Simulation summary

1. LiCaAlN2 (P21/c, #14): r2SCAN meta-GGA isochoric heat capacity (50 K) 5.0 J/(mol K), isochoric heat capacity (100 K) 24.0 J/(mol K), isochoric heat capacity (200 K) 64.5 J/(mol K), isochoric heat capacity (298 K) 88.5 J/(mol K), isochoric heat capacity (600 K) 113.5 J/(mol K), isochoric heat capacity (1000 K) 120.5 J/(mol K)
2. YMg12 (I4/mmm, #139): r2SCAN meta-GGA energy above hull 7 meV/atom, cohesive energy 1.92 eV/atom, states at Fermi level 0.38 per eV per atom, unenhanced Sommerfeld coefficient 11.6 mJ/(mol K²), density 2.06 g/cm³
3. Ti3Mn2Ga6 (Pmmn, #59): r2SCAN meta-GGA energy above hull 7 meV/atom, cohesive energy 3.83 eV/atom, states at Fermi level 0.50 per eV per atom, unenhanced Sommerfeld coefficient 13.0 mJ/(mol K²), density 6.63 g/cm³
4. ordered Sr0.5Ca0.5F2 (R-3m, #166): r2SCAN meta-GGA isochoric heat capacity (50 K) 9.9 J/(mol K), isochoric heat capacity (100 K) 33.3 J/(mol K), isochoric heat capacity (200 K) 58.5 J/(mol K), isochoric heat capacity (298 K) 66.6 J/(mol K), isochoric heat capacity (600 K) 72.6 J/(mol K), isochoric heat capacity (1000 K) 74.1 J/(mol K)
5. BaTl4 (C2/m, #12): r2SCAN meta-GGA energy above hull 3 meV/atom, cohesive energy 2.39 eV/atom, states at Fermi level 0.40 per eV per atom, unenhanced Sommerfeld coefficient 4.75 mJ/(mol K²), density 9.81 g/cm³, formation energy with spin-orbit coupling -0.360 eV/atom
6. ScIrSi (P-62m): r2SCAN meta-GGA energy above hull 50 meV/atom, cohesive energy 6.46 eV/atom, states at Fermi level 0.26 per eV per atom, unenhanced Sommerfeld coefficient 1.86 mJ/(mol K²), density 9.38 g/cm³, formation energy with spin-orbit coupling -1.175 eV/atom
7. La2Pd3AlGe4 (P-4m2, #115): r2SCAN meta-GGA energy above hull 50 meV/atom, cohesive energy 4.77 eV/atom, states at Fermi level 0.36 per eV per atom, unenhanced Sommerfeld coefficient 8.4 mJ/(mol K²), density 7.74 g/cm³
8. AgCuAl2Te4 (I-4, #82): r2SCAN, harmonic ratio of the lowest phonon gap's upper edge to its lower (1 if there is no gap) by r2SCAN 1.77, zero-point energy by r2SCAN 27.8 meV per atom, vibrational entropy at 298 K by r2SCAN 316.0 J/(mol K)
9. beta-Cr2N (P-31m), +1% uniaxial strain along [1-100]: PBEsol+DMFT electronic heat capacity coefficient γ 12.480 mJ/(mol K²)
10. Hf2Nb2C2SeS (P-6m2), 1 + 1 superlattice: PBEsol+DMFT electronic heat capacity coefficient γ 7.248 mJ/(mol K²)
11. D03 Cu3Al: r2SCAN meta-GGA volume at 300 K 12.28 Å³/atom, density at 300 K 7.36 g/cm³, static bulk modulus 151 GPa, bulk modulus at 0 K 147 GPa, bulk modulus at 300 K 141 GPa, heat capacity at constant pressure at 300 K 96.4 J/(mol K); vs expt.: Cu3Al (phase not stated): heat capacity = 96.4 J/(mol K) (298 K)
12. WMoTe3Se (P-6m2): r2SCAN+rVV10 isochoric heat capacity (50 K) 44.4 J/(mol K), isochoric heat capacity (100 K) 96.6 J/(mol K), isochoric heat capacity (200 K) 132.0 J/(mol K), isochoric heat capacity (298 K) 141.0 J/(mol K), isochoric heat capacity (600 K) 147.6 J/(mol K), isochoric heat capacity (1000 K) 148.8 J/(mol K)
13. melt-quenched amorphous germanium titanium oxide (Ti/(Ge+Ti) = 0.14): r2SCAN+rVV10 (remark: a learned potential made the glass) vibrational entropy at 300 K 2.33 k_B per atom, zero-point energy 78.6 meV/atom
14. TiSe2 (Fd-3m, #227): r2SCAN meta-GGA energy above hull 21 meV/atom, cohesive energy 4.52 eV/atom, states at Fermi level 0.04 per eV per atom, unenhanced Sommerfeld coefficient 0.30 mJ/(mol K²), density 5.05 g/cm³; vs expt.: TiSe2 (P-3m1): cohesive energy = 4.49 eV per atom (heats of formation); TiSe2 (hexagonal, P-3m1): density = 5.26 g/cm³
15. Mg3ZnV8O16 (C2): r2SCAN+U isochoric heat capacity (50 K) 34 J/(mol K), isochoric heat capacity (100 K) 148 J/(mol K), isochoric heat capacity (200 K) 384 J/(mol K), isochoric heat capacity (298 K) 512 J/(mol K), isochoric heat capacity (600 K) 644 J/(mol K), isochoric heat capacity (1000 K) 678 J/(mol K)
16. cubic La2O3 (Ia-3, #206): first-order quasi-harmonic phonons in HSE06 (with r2SCAN's k-mesh correction) Reuss bulk modulus at 300 K by HSE06 115.6 GPa, mean linear thermal expansion from 300 to 1000 K by HSE06 8.8 10⁻⁶/K, mean linear thermal expansion at 300 K by HSE06 7.9 10⁻⁶/K, mean Grüneisen parameter at 300 K by HSE06 1.43, heat capacity at constant pressure at 300 K by HSE06 109.0 J/(mol K), thermal pressure coefficient at 300 K by HSE06 2.79 MPa/K; vs expt.: La2O3 (A-type hexagonal, P-3m1): bulk modulus = 113 GPa; La2O3 (P-3m1): linear thermal expansion coefficient = 11.9 10⁻⁶/K (298 to 1053 K), heat capacity = 108.8 J/(mol K) (298.15 K, evaluated compilation)
17. YTi2Co3 (P4/mmm): r2SCAN meta-GGA energy above hull 40 meV/atom, cohesive energy 4.88 eV/atom, states at Fermi level 0.35 per eV per atom, unenhanced Sommerfeld coefficient 4.92 mJ/(mol K²), density 6.63 g/cm³
18. Hf3CoO (Cmcm): PBEsol+DMFT electronic heat capacity coefficient γ 5.925 mJ/(mol K²)
19. GdTa3O9 (C2/m, #12): r2SCAN meta-GGA vibrational entropy (50 K) 18 J/(mol K), vibrational entropy (100 K) 65 J/(mol K), vibrational entropy (200 K) 166 J/(mol K), vibrational entropy (298 K) 254 J/(mol K), vibrational entropy (600 K) 446 J/(mol K), vibrational entropy (1000 K) 603 J/(mol K)
20. Ba2CoPtN (P4/mmm), on the lattice of Ca2CoPtN: PBEsol+DMFT electronic heat capacity coefficient γ 39.525 mJ/(mol K²)
21. HfRuVN3 (Imm2, #44): PBEsol+DMFT electronic heat capacity coefficient γ 7.092 mJ/(mol K²)
22. V2FeRu (Pmma, #51), 2 + 2 superlattice: PBEsol+DMFT electronic heat capacity coefficient γ 37.020 mJ/(mol K²)
23. Cs2Li2ThTe4 (C2/m, #12): r2SCAN+rVV10 isochoric heat capacity (50 K) 118.8 J/(mol K), isochoric heat capacity (100 K) 168.3 J/(mol K), isochoric heat capacity (200 K) 203.4 J/(mol K), isochoric heat capacity (298 K) 214.2 J/(mol K), isochoric heat capacity (600 K) 221.4 J/(mol K), isochoric heat capacity (1000 K) 223.2 J/(mol K)
24. Ag3AuSe3 (P-1, #2): r2SCAN meta-GGA energy above hull 93 meV/atom, cohesive energy 2.84 eV/atom, states at Fermi level 0.44 per eV per atom, unenhanced Sommerfeld coefficient 7.21 mJ/(mol K²), density 7.91 g/cm³, formation energy with spin-orbit coupling -0.038 eV/atom
25. Cu3Pt2Ni (P3m1, #156): PBEsol+DMFT electronic heat capacity coefficient γ 20.892 mJ/(mol K²)
26. Zr5Fe2 (C2/c): r2SCAN meta-GGA energy above hull 136 meV/atom, cohesive energy 5.35 eV/atom, states at Fermi level 1.02 per eV per atom, unenhanced Sommerfeld coefficient 16.87 mJ/(mol K²), density 6.79 g/cm³
27. Zr3NbN2 (Amm2, #38): PBEsol+DMFT electronic heat capacity coefficient γ 5.796 mJ/(mol K²)
28. Cu3Au-type VPt3: PBEsol+DMFT electronic heat capacity coefficient γ 41.36 mJ/(mol K²)
29. MgAu8Al2 (C2/m, #12): r2SCAN meta-GGA energy above hull 15 meV/atom, cohesive energy 3.61 eV/atom, states at Fermi level 0.21 per eV per atom, unenhanced Sommerfeld coefficient 5.6 mJ/(mol K²), density 14.76 g/cm³, formation energy with spin-orbit coupling -0.328 eV/atom
30. CrFe2Ru (I4/mmm): PBEsol+DMFT electronic heat capacity coefficient γ 21.192 mJ/(mol K²)
31. PtSe (P42/mmc): GGA-PBEsol lowest optical phonon at the zone centre (negative if imaginary) 90.21 cm⁻¹, mean linear thermal expansion coefficient at 300 K 3.396 10⁻⁶/K, mean Grüneisen parameter at 300 K 0.617, heat capacity at constant pressure at 300 K 46.92 J/(mol K), entropy at 298.15 K 70.62 J/(mol K)
32. LaNiZnSi (R3m, #160): PBEsol+DMFT electronic heat capacity coefficient γ 5.404 mJ/(mol K²)